HSE06 hybrid DFT gives CaPdAlSi2 (I-4m2) (+2.4% biaxial strain in the (100) plane) a calculated bandgap energy of 0.00 eV.
r2SCAN+rVV10 gives CaKCsI₄ (I4mm) an electron effective mass in the ab plane of 0.41 m0.
r2SCAN meta-GGA gives a (0001)-oriented surface of PdZnF₆ (R3̄) (top layer a half layer of Zn, then 3 F) a vertical relaxation of surface zinc (negative towards the centre of the slab) of -1.95 Å.
r2SCAN+SOC predicts that MnTlRbBr₆ (P3̄1c) has an orbital moment μL of Mn for spins parallel to the c axis of 0.043 μ_B and an orbital moment μL of Mn with magnetisation parallel to [1 1̄ 0] of 0.048 μ_B.
HSE06 hybrid DFT gives a (001)-oriented surface of chalcopyrite SnMgSb₂ (top layer a half layer of Sb, then MgSn, from the bulk band edges) a conduction band minimum below the vacuum level of 4.04 eV.
r2SCAN+rVV10 predicts that Pu₂ThRb₃S₆ (C2/m) has a volume magnetization μ0M of 0.37 T and a P(EF) of 100 %.
r2SCAN+SOC gives electrons in the conduction band of NaCsTe (P4/nmm) a maximum S²σ/τ at 300 K of 4.0 ×10¹⁰ W/(m K² s), a maximum S²σ/τ at 600 K of 13 ×10¹⁰ W/(m K² s) and a maximum S²σ/τ at 900 K of 24 ×10¹⁰ W/(m K² s).
r2SCAN meta-GGA predicts that Al₆Ba₄O₁₂S (I4̄3m) has a bulk elastic modulus of 88 GPa.
r2SCAN meta-GGA predicts that NbTaK₂O₆ (Cm) (remark: without LO-TO splitting) has a highest Γ-point phonon frequency of 835 cm^-1.
HISS gives a neutral Sn vacancy (8-fold site) in La2Pt4AuSn3 (P-4m2) (30-atom cell) a near-Fermi-level density of states (DOS, window half-width ≈ 0.4 eV) of 0.435 states/eV per atom.
PET-OMat-S (machine-learned potential) predicts that RhIr₂Fe (I4̄m2) has a formation energy from the elements of -0.07 eV per atom.
r2SCAN meta-GGA predicts that Co₂ZnTe₄ (Fd3̄m) (at a temperature of 600 K) has a phonon thermal conductivity of 4.7 W/(m·K), a κL (isotopically pure) of 4.8 W/(m·K), a lattice thermal conductivity at a crystallite size of 100 nm of 2.8 W/(m·K), a phonon thermal diffusivity of 2.7 mm²/s, a heat capacity at constant volume (Cv) of 1.77 MJ/(m³ K) and a heat-capacity-weighted anharmonic linewidth (% of frequency) of 1.6.
r2SCAN meta-GGA gives Pd5Cu2In (I4/mmm) a ħω_p of 4.52 eV, a root-mean-square Fermi velocity of 4.48 ×10⁵ m/s, a figure of merit ρ0λ of 12.0 ×10⁻¹⁶ Ω m², a minimum plasma frequency of 4.39 eV, a plasma frequency along the direction where it is highest of 4.78 eV and a best-axis ρλ of 12.0 ×10⁻¹⁶ Ω m².
r2SCAN meta-GGA predicts that Al₃ZnZr₃Ge₂ (P6̄2m) has an electron occupation of the 4d subshell per zirconium atom of 3.3, a Zr 4d-band center vs. EF (occupied states) of -2.53 eV, an electron occupation of the 3d subshell per zinc atom of 9.9, a Zn 3d-band center vs. EF (occupied states) of -8.53 eV, an electron occupation of the 3p subshell per aluminum atom of 2.3 and an Al 3p-band center vs. EF (occupied states) of -4.28 eV.
r2SCAN+U gives Fe₂O₃ (Ia3̄) a bulk elastic modulus of 202 GPa. Measurements on Fe2O3 (R-3c) find a bulk modulus of 231 GPa (powder, X-ray diffraction under hydrostatic compression below 30 kbar).
r2SCAN meta-GGA gives Zn₂PtHf (Cmcm) an average Bader volume of Hf of 14.7 Å3, an average Bader volume of Pt of 22.9 Å3 and an average Bader volume of Zn of 13.9 Å3.
r2SCAN meta-GGA predicts that a (101)-oriented surface of CoFe₇ (P4/mmm) (top layer a half layer of Fe, then 2 Fe and FeCo) has a local moment on the iron atoms nearest the surface of 3.02 μ_B and a local moment on the cobalt atoms nearest the surface of 1.90 μ_B.
r2SCAN meta-GGA gives NaIrS₂O₈ (C2/m) an electron effective mass me* along the b direction of 0.66 m0 and an electron mass 3° off the a-axis of 19 m0.
r2SCAN+rVV10 gives Sn₂PO₄Cl (Ama2) a shear modulus μ of 23 GPa and a Young's modulus of 57 GPa.
r2SCAN+rVV10 with HSE06 band edges predicts that F-43m ZnTe(110) on F-43m BAs(110) has a ΔEv (ZnTe relative to BAs) of -0.77 eV and a ΔEc (ZnTe relative to BAs) of -0.49 eV.
r2SCAN meta-GGA gives Fe₂AsSe₃ (Pm) a mean net atomic charge of Fe from Bader analysis of 0.58 e, a mean net atomic charge of As from Bader analysis of -0.06 e and a mean net atomic charge of Se from Bader analysis of -0.37 e.
MACE-MPA-0 (machine-learned potential) predicts that a (100)-oriented surface of RuGdSi (P4/nmm) (film thickness 10.4 Å) has a specific surface energy of 1.60 J/m².
optB88-vdW gives BaAg2TiF8 (P2/m) (at 2 GPa) a volume of 15.3 Å3/atom.
HSE06+SOC predicts that Mo₂CuSbO₈ (C2/c) has an intrinsic carrier density at 900 K of 1.6e+17 cm^-3.
r2SCAN meta-GGA predicts that a configurationally random alloy of Cr₀.₇₅Mo₀.₂₅P₄ (C2/c) has an average magnitude of the local Cr spin moment (atomic spheres) of 1.34 μ_B and an average magnitude of the local Mo spin moment (atomic spheres) of 0.21 μ_B.
r2SCAN meta-GGA gives SnF₄ (I4₁/amd) a band gap pressure coefficient of 37.0 meV/GPa, a calculated hydrostatic deformation potential of the gap (dE_g/dlnV) of -2.45 eV, a calculated rate of change of the minimum vertical gap with the natural logarithm of volume of -2.45 eV and a bulk modulus of 66.2 GPa.
r2SCAN meta-GGA gives orthorhombic Cu₂GeSe₃ a R at λ = 450 nm of 29 %, a R at λ = 550 nm of 29 %, a R at λ = 633 nm of 27 % and a R at λ = 650 nm of 27 %.
r2SCAN meta-GGA gives RhY₂Ge (P2₁/m) a product of resistivity and electron mean free path along the least favourable axis of 33.0 ×10⁻¹⁶ Ω m².
r2SCAN meta-GGA predicts that Hf₆ON (R3̄) has an O NQCC (absolute value) of 0.073 MHz, a highest-frequency O NQR line of 0.022 MHz, a principal EFG component Vzz at the N site of -0.28 ×10²¹ V/m², an EFG asymmetry parameter η at the N site of 0.00, a N NQCC (absolute value) of 0.139 MHz and a highest-frequency N NQR line of 0.104 MHz.
r2SCAN meta-GGA gives Zn₃TeO₆ (C2/c) a B/G of 2.50, a compressional wave velocity of 5.84 km/s, a shear sound velocity of 2.98 km/s, an average sound velocity of 3.34 km/s, a characteristic Debye temperature Θ of 443 K and a κL,min of 1.3 W/(m·K).
r2SCAN+rVV10 predicts that amorphous Sb₃₇Se₈Te₅₅ (remark: a learned potential made the glass; this method failed its lab check; its conductivities tend to be low) has an Allen-Feldman thermal conductivity at 300 K of 0.169 W/(m·K) and a thermal diffusivity at 300 K of 0.145 mm²/s.
HSE06+D3(BJ) predicts that an atomically thin sheet of Pt₂IrS₆ (C2/m) (1-layer) has a calculated bandgap energy of 0.00 eV.